Calculated properties

r2SCAN+U gives CrRbF6 in R-3 a ρ of 3.49 g/cm^3 and an E_compound − E_competing phases of -64 meV atom⁻¹.

r2SCAN+rVV10 predicts that Sc2C3N6 in C2/m (remark: without LO-TO splitting) has a highest optical phonon frequency at Γ of 2087 cm^-1.

r2SCAN gives Be4SiN4 in P-43m a ρ of 3.06 g/cm^3, an E_compound − E_competing phases of 129 meV atom⁻¹ and an atomization energy per atom of 5.51 eV per atom.

PBE+U gives RbNa2FeO3 in Pnma an a-axis length of 6.806 Å, a cell parameter along the b axis of 6.356 Å and a c-axis length of 10.33 Å.

LDA predicts that InZrN2 in P4/mmm has a D(E) averaged from about 0.4 eV below to about 0.4 eV above E_F of 0.286 states/eV per atom.

r2SCAN+rVV10 gives PbBaTl2Te4 in I-42m a ρ of 7.60 g/cm^3, an atomization energy per atom of 3.21 eV per atom and an electronic density of states at the Fermi level N(E_F) of 0.42 per eV per atom.

r2SCAN gives BeU2Si in Pmn2_1 a theoretical bandgap of 0.00 eV.

SevenNet-l3i5 (machine-learned potential) predicts that SnTi2Sr3O9 in P4/mmm (ε_biax = +4.5% in the (001) plane) has a strain energy per atom of 47.51 meV atom⁻¹ and a ⟨σ_∥⟩ (tension positive) of 12.27 GPa.

r2SCAN+U gives PdMnF4 in Pmmm a ρ of 4.83 g/cm^3 and an E_compound − E_competing phases of 18 meV atom⁻¹.

r2SCAN+U predicts that FeLi3F6 in R3 has a formation energy from the elements of -2.97 eV per atom.

PBEsol gives Ni3S2 in R32 a D(E) averaged from about 0.2 eV below to about 0.2 eV above E_F of 0.381 states/eV per atom.

HSE06@PBE predicts that phase III KNO3 has a theoretical bandgap of 5.17 eV.

r2SCAN gives Be2Fe5P in I4/mcm a ρ of 6.51 g/cm^3, an E_compound − E_competing phases of 11 meV atom⁻¹, an atomization energy per atom of 4.50 eV per atom and an electronic density of states at the Fermi level N(E_F) of 0.36 per eV per atom.

TPSS gives Cu2O in Pn-3m (at 16 GPa) a V/N of 11.8 Å3/atom. When Cu2O (Pn-3m) at ambient pressure is measured, the volume is 12.97 Å³/atom (diffraction).

r2SCAN gives CeLi3Sb2 in P-3m1 a V/N of 22.8 Å3/atom.

r2SCAN predicts that Al4Os3Si in P4/mmm has a ρ of 10.90 g/cm^3, an atomization energy per atom of 5.94 eV per atom and an electronic density of states at the Fermi level N(E_F) of 0.04 per eV per atom.